Computed values

Task: estimate the r²SCAN result for Sr3N2 (C2/m).
Answer: calculated minimum direct energy gap 1.260 eV

Q: What does SCAN+rVV10 give for Cd2In2O5 (R3m)?
A: The calculated minimum direct energy gap is 0.481 eV.

Q: What does RS-DDH+SOC give for Pb3GeSSe3 (Cm)?
A: The calculated minimum direct energy gap is 0.606 eV.

Task: estimate the HSE03 result for Ir4Sb4SeS3 (R3).
Answer: calculated minimum direct energy gap 2.071 eV

Task: estimate the HSE result for ε-MoO3 ([100]–[010] shear strain: +4.5%).
Answer: calculated minimum direct energy gap 4.121 eV and median energy of optical excitations 7.115 eV
Experimentally, MoO3 (orthorhombic alpha-MoO3, Pnma) has a smallest direct gap of 3.2 eV (nanostructure, diffuse reflectance spectroscopy).

Task: estimate the mTASK result for Zr3SSe5 (P3m1) ((0001) biaxial strain, ε_∥ = +2%, ε_⊥ = 0).
Answer: calculated minimum direct energy gap 1.792 eV

Q: What does MVS give for RhAl3S6 (R-3) (-0.8% [0001] uniaxial strain)?
A: The calculated minimum direct energy gap is 1.299 eV.

Q: What does r²SCAN give for SrCaY4O8 (Amm2) ((001) biaxial strain, ε_∥ = +2.4%, ε_⊥ = 0)?
A: The calculated minimum direct energy gap is 3.833 eV.

Task: estimate the r²SCAN+SOC result for ordered PbSe0.5S0.5 (C2/m).
Answer: calculated minimum direct energy gap 0.164 eV
As measured, PbSe0.5S0.5 (alloy, Fm-3m) has a band gap of 0.33 eV (300 K).

Q: What does DD-RSH-CAM give for CsKTeF6 (P312)?
A: The calculated minimum direct energy gap is 8.460 eV and the median energy of optical excitations is 15.82 eV.

Task: estimate the HISS result for Cu2CrS4 (I-42m) (at 8 GPa).
Answer: calculated minimum direct energy gap 1.490 eV

Task: estimate the B3LYP result for α-PtO2 (P6_3mc) ((0001) biaxial strain, ε = -2%).
Answer: calculated minimum direct energy gap 3.818 eV

Q: What does PBEsol+D3(BJ) give for CsRb2P (Fm-3m) (on the lattice of CsRb2As)?
A: The calculated minimum direct energy gap is 1.245 eV.

Q: What does GW (G₀W₀@PBE) give for YGaN2 (P3m1) (cell parameters taken from InGaN2)?
A: The calculated minimum direct energy gap is 2.817 eV.

Task: estimate the HSE result for fergusonite LaNbO4 (remark: doubtful: the cell's symmetry or starting geometry may have kept it from a lower structure).
Answer: calculated minimum direct energy gap 5.918 eV and hole effective mass m_h* harmonically averaged over directions 2.113 m₀
When it is measured, the band gap is 4.35 eV (monoclinic fergusonite, powder, UV-vis diffuse reflectance).

Q: What does BEEF-vdW give for MgZnPbSnS4 (P2/m) (remark: doubtful: the gap is so narrow that the bands may be crossed or inverted)?
A: The calculated minimum direct energy gap is 0.405 eV.

Task: estimate the evGW0@PBEsol result for MgZnCd2Te4 (Cm) ((010) biaxial strain, ε = +1.5%).
Answer: calculated minimum direct energy gap 1.800 eV

Task: estimate the GW (G₀W₀@PBE) result for Cs2ZnSnTe4 (I-42m).
Answer: calculated minimum direct energy gap 2.412 eV

Q: What does GLLB-SC give for HgZn2CdSSe3 (Cm) ((001) biaxial strain, ε = +1.5%)?
A: The calculated minimum direct energy gap is 1.047 eV.

Task: estimate the HLE16 result for Y4C3 (I-43d).
Answer: calculated minimum direct energy gap 0.746 eV

Q: What does HSE give for the (101) facet of Hg2SiS4 (I-42m) (15.1 Å thick film)?
A: The calculated minimum direct energy gap is 2.846 eV.

Task: estimate the r²SCAN+rVV10 result for Zr2SnSe6 (P-31m) (remark: doubtful: the gap is so narrow that the bands may be crossed or inverted).
Answer: calculated minimum direct energy gap 0.427 eV

Task: estimate the vdW-DF-C09 result for RuO4 (I-42m) (under an applied pressure of 1.5 GPa).
Answer: calculated minimum direct energy gap 2.075 eV

Q: What does HSE give for the (010) facet of CuGeNO (Pmc2_1) (13.5 Å thick film)?
A: The calculated minimum direct energy gap is 2.796 eV.

Task: estimate the GW (G₀W₀@HSE06) result for ScAuGe (F-43m) (+1.6% [111] uniaxial strain).
Answer: calculated minimum direct energy gap 1.072 eV

Task: estimate the DD-PBE0 result for HgGaCl4 (P-1) (+2.4% uniaxial strain along [100]).
Answer: calculated minimum direct energy gap 5.268 eV

Task: estimate the HSE result for GaSb2Se (C2/m).
Answer: calculated minimum direct energy gap 0.926 eV

Q: What does HSE03 give for Cd2Hg2Te3S (P1) (-1% [001] uniaxial strain)?
A: The calculated minimum direct energy gap is 0.558 eV.

Q: What does GGA-PBEsol give for MgGeSb2 (I-42d)?
A: The calculated minimum direct energy gap is 0.287 eV.

Q: What does HSE06+D3(BJ) give for ordered Hf0.5Ti0.5S2 (P-3m1) ((0001) biaxial strain, ε_∥ = +3.6%, ε_⊥ = 0)?
A: The calculated minimum direct energy gap is 1.192 eV.

Q: What does RS-DDH give for Rb5HBr3F (Cm)?
A: The calculated minimum direct energy gap is 6.346 eV.

Q: What does GGA-PBEsol give for Al2S2Se (Cc)?
A: The calculated minimum direct energy gap is 2.702 eV.